Computed values

Ag$_{2}$SiO$_{3}$ (010) [P2$_{1}$2$_{1}$2$_{1}$] covered by BeSiN$_{2}$ (010) [Pna2$_{1}$] by r²SCAN+rVV10 with HSE06 band edges => valence offset (film less substrate) -0.83 eV, conduction offset (film less substrate) 3.65 eV
α-BaZn$_{2}$P$_{2}$ by DFT (r2SCAN) => field gradient Vzz (Ba) -5.31 ×10²¹ V/m², field gradient's asymmetry (Ba) 0.42, quadrupole coupling size (Ba) 30.3 MHz, highest NQR line (Ba) 15.6 MHz
double perovskite Ca$_{2}$CrMoO$_{6}$ by hybrid DFT (HSE06) => sizes of the largest moments within atomic spheres (Cr) 2.40 μB, sizes of the largest moments within atomic spheres (Mo) 0.51 μB
strontium calcium tin oxide Sr$_{2}$CaSnO (P4/mmm, tetragonal) by r²SCAN+rVV10 => permittivity at 633 nm (ε1) 8.7, permittivity at 633 nm (ε2) 8.4
Sr$_{2}$Cu$_{2}$FeAlO$_{7}$ (Ima2, orthorhombic) by r²SCAN+U => volume 12.4 Å³ per atom
LaBiOSe$_{2}$ (P4/nmm, tetragonal) by r²SCAN+SOC (remark: The undoped crystal's own electrons and holes change the coefficient by 10 μV/K or more up to 10¹⁹ per cm³ at 600 K and up to 10²⁰ at 900 K, and the second set's often at heavier doping and lower temperature too. Those values, of which some even have their sign reversed, hang on the gap, and on giving electrons and holes the same relaxation time. r2SCAN usually makes a gap too narrow. HSE06 gives these bands a gap of 0.44 eV) => undoped conductivity over relaxation time (300 K) 0.012 ×10¹⁸ per Ω m s, undoped conductivity over relaxation time (600 K) 0.66 ×10¹⁸ per Ω m s, undoped conductivity over relaxation time (900 K) 3.0 ×10¹⁸ per Ω m s
gallium vanadium oxide GaVO$_{4}$ (C2/m, monoclinic) by CHGNet 0.3.0+D3(BJ) (machine-learned potential) => lowest optical phonon at the zone centre (negative if imaginary) 77.94 cm⁻¹
BeGaBO$_{4}$ (R$\bar{3}$, rhombohedral) by DFT (r2SCAN) => volume 8.9 Å³ per atom
Pnma NiSi(011) on Fm-3m Cu(100), fit 4 by r²SCAN+rVV10 => work of separation 3.11 J/m², shortest distance across 2.21 Å, contact potential 0.218 eV
intermetallic Y$_{4}$Ru$_{2}$Au (R$\bar{3}$m, rhombohedral) by DFT (r2SCAN) => volume 23.0 Å³ per atom
lanthanum yttrium silver sulfide La$_{2}$YAgS$_{5}$ (Cmc2$_{1}$, orthorhombic), at a temperature of 300 K by DFT (r2SCAN) => median speed (heat carriers along the best direction) 1.4 km/s, median lifetime (heat carriers along the best direction) 1.8 ps
Ba2MgS2Cl2 (I4/mmm) by PET-OMat-S+D3(BJ) (machine-learned potential) => formation energy -2.27 eV per atom
intermetallic TiNiIrPt (Pmmm, orthorhombic) by DFT (r2SCAN) => field gradient Vzz (Ti) -1.43 ×10²¹ V/m², field gradient's asymmetry (Ti) 0.90, quadrupole coupling size (Ti) 8.55 MHz, highest NQR line (Ti) 1.67 MHz, field gradient Vzz (Ni) -1.82 ×10²¹ V/m², field gradient's asymmetry (Ni) 0.11
Y2SSe2 (C2/m) by DFT (PBEsol) => formation energy -1.98 eV per atom
yttrium scandium oxide YSc$_{3}$O$_{6}$ (Ia$\bar{3}$, cubic), nitrogen substituting for oxygen by hybrid DFT (HSE06) => emission width at 300 K (electron capture at charge 0) 0.69 eV
Ba5O(PO4)3 (P63/m) by hybrid DFT (HSE06) => calculated band gap 3.10 eV
intermetallic ZrPtNiZn (Imm2, orthorhombic) by SG4 => calculated band gap 0.00 eV
Ba2GeP2 (P21/c), Si on P's site, site 4e at 0.24 0.1 0.67 by r²SCAN+rVV10 with HSE06 band edges => zero phonon line (hole capture at charge -1) 0.49 eV, relaxation energy (hole capture at charge -1) 0.15 eV, mean phonon energy (hole capture at charge -1) 26 meV, lower bound on the Huang Rhys factor (hole capture at charge -1) 5.8, classical barrier to nonradiative capture (hole capture at charge -1) 0.20 eV, emission peak if radiative (hole capture at charge -1) 0.34 eV
copper titanium oxide CuTiO$_{3}$ (P$\bar{1}$, triclinic) by GW (G0W0@r²SCAN) => quasiparticle weight at valence top 0.70, quasiparticle weight at conduction bottom 0.67
barium indium germanide BaIn$_{2}$Ge$_{2}$ (Pnma, orthorhombic) by DFT (r2SCAN) => resistivity times mean free path along worst axis 276 ×10⁻¹⁶ Ω m²
potassium aluminum oxide KAlO$_{2}$ (I$\bar{4}$2d, tetragonal) by r²SCAN+D3(BJ) => volume 14.1 Å³ per atom [measured: KAlO2 (Pbca): volume = 14.35 Å³/atom (diffraction)]
Si2Te (Cmcm) by r²SCAN+D4, harmonic => lowest optical phonon at Γ (negative if imaginary) by r2SCAN 35 cm⁻¹, highest phonon at Γ without the LO shift by r2SCAN 496 cm⁻¹, lowest phonon among the waves that double the cell (negative if imaginary) by r2SCAN 12 cm⁻¹, most imaginary phonon (negative, or 0 if there is none) by r2SCAN 0 cm⁻¹, top of the phonon spectrum by r2SCAN 496 cm⁻¹, mean phonon frequency by r2SCAN 249 cm⁻¹
intermetallic Ti$_{3}$Ni$_{3}$Pt$_{2}$ (Pmmm, orthorhombic) by DFT (r2SCAN) => states at Fermi level with spin-orbit coupling 0.63 per eV per atom, cohesive energy with spin-orbit coupling 5.39 eV/atom
Ca2Zn(BO3)2 (C2/m) by DFT (r2SCAN) => elastic constant (C46) 19.0 GPa
silver gold neptunium oxide Ag$_{2}$AuNpO$_{6}$ (C2/m, monoclinic) by DFT (r2SCAN) => energy above hull 31 meV/atom, cohesive energy 4.34 eV/atom, density 8.86 g/cm³, formation energy with spin-orbit coupling -1.327 eV/atom
diopside-type CaMgGe$_{2}$O$_{6}$, at a temperature of 600 K by DFT (r2SCAN) => lattice thermal conductivity (a) 2.0 W/(m K), lattice thermal conductivity (b) 1.8 W/(m K), lattice thermal conductivity (c) 2.9 W/(m K)
(2$\bar{1}$$\bar{1}$4) trigonal Cr$_{5}$S$_{6}$ surface, terminated by 3 S, with 5 Cr beneath by DFT (r2SCAN) => work function 4.58 eV
Ca2Mg3Rh2 (C2/m) by DFT (r2SCAN) => bulk modulus 55 GPa
ThCu$_{2}$P$_{2}$ (0001) [P$\bar{3}$m1] grown on Bi$_{2}$Te$_{3}$ (0001) [R$\bar{3}$m] by r²SCAN+rVV10 => work of separation 0.577 J/m², shortest distance across 2.74 Å, interface dipole -0.0463 eV
strontium zinc hafnium nitride SrZnHf$_{2}$N$_{4}$ (Cmcm, orthorhombic), n-type conduction by r²SCAN+SOC (remark: The undoped crystal's own electrons and holes change the coefficient by 10 μV/K or more up to 10¹⁸ per cm³ at 900 K, and the second set's often at heavier doping and lower temperature too. Those values hang on the gap, and on giving electrons and holes the same relaxation time. r2SCAN usually makes a gap too narrow. HSE06 gives these bands a gap of 1.57 eV) => Seebeck coefficient at 600 K (doping 1e+18 per cm³) -537 μV/K, Seebeck coefficient at 600 K (doping 1e+19 per cm³) -340 μV/K, Seebeck coefficient at 600 K (doping 1e+20 per cm³) -158 μV/K, Seebeck coefficient at 600 K (doping 1e+21 per cm³) -48 μV/K
Na2PdO2 (Immm), Na on Pd's site by hybrid DFT (HSE06) => transition level above valence band (0/-1) 0.75 eV, transition level below conduction band (0/-1) 2.36 eV
C13H13AgN4O4S (P-1) by r²SCAN+rVV10 => nearest neighbours (N–H) 1.02 Å, nearest neighbours (C–H) 1.08 Å, nearest neighbours (C–O) 1.23 Å, nearest neighbours (O–N) 1.25 Å, nearest neighbours (C–N) 1.34 Å, nearest neighbours (C–C) 1.38 Å